r2SCAN predicts that Sr2YAgSe4 [P2/m] has a calculated band gap of 1.10 eV.
HISS predicts that monoclinic Nb<sub>2</sub>Se<sub>3</sub> [P2<sub>1</sub>/m] ([001]–[010] shear strain: +3%) has a calculated band gap of 0.00 eV. As measured, unstrained Nb2Se3 (P21/m) has a band gap of 0 eV (a metal, no gap).
evGW@r2SCAN gives tetragonal GeSiO<sub>4</sub> [I4<sub>1</sub>md] (+2% strain applied along the [110] axis) a calculated band gap of 6.66 eV.
LDA predicts that trigonal Sn<sub>2</sub>ZnCdTe<sub>4</sub> [P3m1] (remark: doubtful: the gap is so narrow that the bands may be crossed or inverted) has a calculated band gap of 0.06 eV.
PBEsol gives Ta4Ru5Al [P4/mmm] a calculated band gap of 0.00 eV.
HSE06 gives hexagonal TaNbSe<sub>4</sub> [P-6m2] a calculated band gap of 0.43 eV.
r2SCAN+U predicts that trigonal Li<sub>2</sub>NiO<sub>2</sub> [P-3m1] has a calculated band gap of 3.91 eV.
r2SCAN+rVV10 gives cubic Fr<sub>2</sub>NaAmCl<sub>6</sub> [Fm-3m] a calculated band gap of 0.61 eV.